Computed values

Fe3Co (Cmme, no. 67); r²SCAN; volume 12 Å³/atom
CaNiZn (P6_3/mmc, no. 194); r²SCAN; volume 20 Å³/atom
ZnSnS2 (Pmc2_1, no. 26); rVV10; volume 26 Å³/atom
ZrTaZn (Imma); r²SCAN; volume 19 Å³/atom
Rb2TeO3 (P321, no. 150); GGA-PBEsol; volume 23 Å³/atom [measured: Rb2TeO3 (C2/m): volume = 22.73 Å³/atom (diffraction)]
BaMgAsO4F (C2/c, no. 15); GGA-PBEsol; volume 14 Å³/atom
NaCl-type HgS; GGA-PBEsol; volume 20 Å³/atom [measured: HgS (F-43m): volume = 25.05 Å³/atom (diffraction)]
C6F8O4 (P-1, no. 2), -1.5% [100] uniaxial strain; r2SCAN+D3(BJ); volume 12 Å³/atom
GaAl2N3 (P-3m1), -1% uniaxial strain along [11-20]; GGA-PBEsol; volume 9 Å³/atom
HfCdGa2 (C2/m, no. 12); PET-OMat-S (machine-learned potential); volume 18 Å³/atom
RuCu2Al (F-43m, no. 216); GGA-PBEsol; volume 12 Å³/atom
ZrNiZn11 (C2/m); r²SCAN; volume 14 Å³/atom
Ti2Pd3Cu2 (C2/m, no. 12); r²SCAN; volume 14 Å³/atom
LuSc5Se4S4 (P-1, no. 2); GGA-PBEsol; volume 21 Å³/atom
ordered PbSe1.25S0.75 (Cm, no. 8); PET-OMat-S (machine-learned potential); volume 29 Å³/atom
ThRh3 (Pm-3m); HSE06+D3; volume 16 Å³/atom [measured: volume = 17.73 Å³/atom (diffraction)]
Y2RhGa8 (P4/mmm, no. 123); r²SCAN; volume 18 Å³/atom
Rb3Ac2BiSe6 (C2/m); r2SCAN+rVV10; volume 34 Å³/atom
Ca8SnO10 (Pmma), no spin; r²SCAN; volume 14 Å³/atom
Mg8Pt4Pd2ZnAu (P2/m); GGA-PBEsol; volume 16 Å³/atom
ThRe4Si2 (Pnnm, no. 58); r²SCAN; volume 17 Å³/atom [measured: volume = 16.65 Å³/atom (diffraction)]
YTaCo2 (P4/mmm, no. 123); r²SCAN; volume 17 Å³/atom
GeO2 (P-31m, no. 162); r²SCAN; volume 9 Å³/atom [measured: GeO2 (P42/mnm): volume = 9.23 Å³/atom (diffraction)]
Ag2AlBS4 (I-4, no. 82); optB88-vdW; volume 19 Å³/atom
WTe3Se8 (R-3m), at 4 GPa; rev-vdW-DF2; volume 25 Å³/atom
Dy3Pd2Ga9 (Immm, no. 71); r²SCAN; volume 18 Å³/atom
Sc5Pt2As (I4/mcm, no. 140); r²SCAN; volume 20 Å³/atom
VIr3 (Pm-3m), -1.5% uniaxial strain along [001]; r²SCAN; volume 14 Å³/atom [measured: unstrained VIr3 (Pm-3m): volume = 13.85 Å³/atom (diffraction)]
Li3Nb3TeO12 (P1, no. 1); r²SCAN; volume 11 Å³/atom
MnNi6As (Fm-3m, no. 225); r²SCAN; volume 11 Å³/atom
NbSnS2Se2 (P-3m1, no. 164), (0001)-plane biaxial strain: +1.2%; HSE06+D3(BJ); volume 21 Å³/atom
Pb4SSeTe2 (R-3m); GGA-PBEsol; volume 30 Å³/atom